DFT results

compound; symmetry; case; method; volume [Å³/atom]; lab value
CuRh₂Si; Fm3̄m, no. 225; -; r2SCAN; 12.4; -
CoNi₅; C2/m, no. 12; -; r2SCAN; 10.5; -
C₁₀H₇N₃; P1̄, no. 2; +2.4% (010) biaxial strain; rVV10; 10.3; unstrained C10H7N3 (P-1): volume 10.56 Å³/atom (293 K, diffraction)
ordered PbSi₀.₂₅Ge₀.₇₅; R3m, no. 160; -; SCAN; 30.0; -
C₁₀H₁₃IO₅S; P1̄, no. 2; -; r2SCAN+rVV10; 10.3; -
C₂KNiO₆; R3̄, no. 148; -; r2SCAN+U; 12.2; -
AgBSe₂; I4̄2d, no. 122; -; r2SCAN; 19.1; -
Pt₂Rh; I4/mmm, no. 139; -; SCAN+rVV10; 14.3; -
MgPd5P; P4/mmm; -; PBEsol; 14.8; -
Ga₂SSe₂; P3̄m1, no. 164; -; r2SCAN+D3(BJ); 21.1; -
Au₃KSi₂; C2/m, no. 12; -; r2SCAN; 22.5; -
Cu₂S₄Sr; I4₁/a, no. 88; -; PBEsol; 20.5; -
Y2Pd3Ga4Al; P-4m2; -; r2SCAN; 18.4; -
Ba3Ga4Si2; C2/m; -; r2SCAN; 27.5; -
BiIO; P4/nmm, no. 129; -; HSE06; 26.7; volume 24.34 Å³/atom (295 K, diffraction)
Rh₂TiV₃; P4mm, no. 99; -; r2SCAN; 13.8; -
MgPdSrZn; R3m, no. 160; -; PBEsol; 23.8; -
GePd₂Sb; P2₁/c, no. 14; -; r2SCAN; 18.4; -
GaS; R3̄m, no. 166; -; PBEsol+D3(BJ); 20.4; GaS (P63/mmc): volume 21.57 Å³/atom (diffraction)
C₄H₆I₂N₂Zn; Cmcm, no. 63; at a pressure of 4 GPa; rVV10; 13.6; C4H6I2N2Zn (Cmcm) at ambient pressure: volume 17.37 Å³/atom (220 K, diffraction)
CuFePt₂; I4/mmm, no. 139; -; r2SCAN; 13.7; -
AlHf₂; I4/mcm, no. 140; -; PET-OMat-S (machine-learned potential); 20.4; -
AuFeNi₂; R3̄m, no. 166; -; r2SCAN; 13.1; -
CuPZr₂; P2₁/m, no. 11; -; r2SCAN; 17.1; -
C₄₆H₄₄N₆S₂; P1̄, no. 2; -; r2SCAN+D3(BJ); 9.5; -
C11H16Cl2CuN4; P-1; -; r2SCAN+rVV10; 9.3; -
baddeleyite-type O₂Ti; -; -; LDA; 9.3; volume 8.68 Å³/atom (diffraction)
Al₂In₃SbSe₆; C2/m, no. 12; -; HSE12s; 25.0; -
P₆Si₇Zn₃; P4̄2m, no. 111; -; LAK; 19.7; -
Ag₂Ga₂ScSr; P3̄m1, no. 164; -; r2SCAN; 22.2; -
BeHgZnSe3; Imm2; -; PBEsol; 22.3; -
AlBTi₂Zr; P4/mmm, no. 123; -; HSEsol; 16.4; -